Computed values

## triclinic Cs4Na2Tl2Pb7 (space group P1, #1)
r2SCAN results
average volume per atom: 45.4 Å^3/atom

## orthorhombic BaHgCdBi2 (space group Pnma, #62)
r2SCAN results
average volume per atom: 33.6 Å^3/atom

## monoclinic NiCuZn (space group C2/m, #12)
r2SCAN results
average volume per atom: 11.6 Å^3/atom

## hexagonal KSnAs (space group P6_3mc, #186)
PBEsol results
average volume per atom: 31.0 Å^3/atom
observed: volume 31.21 Å³/atom (diffraction)

## rhombohedral LuPO3 (space group R-3c, #167)
r2SCAN results
average volume per atom: 12.9 Å^3/atom

## monoclinic cadmium sulphite (CdSO3) (space group P2_1/c, #14)
r2SCAN results
average volume per atom: 13.9 Å^3/atom

## β-SrCN2 (space group R-3m)
r²SCAN+rVV10 results
average volume per atom: 17.0 Å^3/atom
observed: volume 17.12 Å³/atom (293 K, diffraction)

## rhombohedral RbCd(NO2)3 (space group R3, #146)
r2SCAN results
average volume per atom: 14.0 Å^3/atom
observed: volume 14.11 Å³/atom (diffraction)